DFT results

Task: estimate the r²SCANh result for Ba2YGaTe5 (Cmc21) (on the r2SCAN+rVV10 structure).
Answer: calculated min. direct gap 1.17 eV
Measurements on it find a band gap of 1.08 eV (powder, diffuse reflectance).